| crystal | symmetry | system | theory | remark | result | expt. |
|---|---|---|---|---|---|---|
| YCu3S3 | R-3 | - | r²SCAN | - | electronic dielectric constant 8.79; ε_ion 6.35; RI 2.96; Δn 0.185; sub-bandgap reflectance 0.245; αel 21.1 Å³ per formula unit | - |
| ZnMnSnO4 | P4122 | - | r2SCAN with spin–orbit coupling | - | MCA constant -0.010 MJ/m³; MCA energy -0.0054 meV per magnetic atom | - |
| Mn2TaSi | Fm-3m | - | r²SCAN | - | ε″ (interband, 3 eV) 32; ε″ (interband, 5 eV) 12 | - |
| TiCo₄Be₃ | Im3̄m, no. 229 | - | r²SCAN | - | bulk modulus B 206 GPa | - |
| BaRuIn2Ga | P4/mmm | - | r²SCAN | - | enthalpy of formation -0.42 eV atom⁻¹ | - |
| zinc-blende MgS | - | - | PBEsol0 | - | bulk modulus B 62 GPa | MgS (Fm-3m): bulk modulus 78.9 GPa (powder, high-pressure equation of state) |
| BeSnSb2 | I-42d | - | r2SCAN+rVV10 shifted to the HSE06 gap | - | refractive index at 589 nm (E ⊥ c) 5.19; index of refraction along c at a wavelength of 589 nm 4.31 | - |
| In1.792Ga0.208O3 | R-3c | random alloy | r²SCAN | - | mean atomic volume 12.4 Å³/atom | - |
| FeB-type TiSi | - | Pd in dilute solid solution | r²SCAN | it replaces Ti | solution energy E_sol at solute saturation 1.45 eV; volume difference relative to the pure host 0.8 Å³ per solute atom | - |
| Mn₂Fe | C2/c, no. 15 | - | r²SCAN | - | bulk modulus B 86 GPa | - |
| Ga4Al3P3Sb4 | R3m | - | MACE-MPA-0 (machine-learned potential) | - | Hill-averaged shear modulus GH 28.64 GPa; Hill-averaged Young's modulus 73.95 GPa; C11 100.5 GPa; C12 40.01 GPa; C13 33.03 GPa; C33 117.6 GPa | - |
| Sr₃V₀.₅Ru₁.₅O₇ | I4/mmm, no. 139 | randomly substituted solid solution | r2SCAN+U | - | mean abs. μ_spin in Ru spheres 1.10 Bohr magnetons; mean abs. μ_spin in V spheres 0.75 Bohr magnetons; mean abs. μ_spin in O spheres 0.11 Bohr magnetons | - |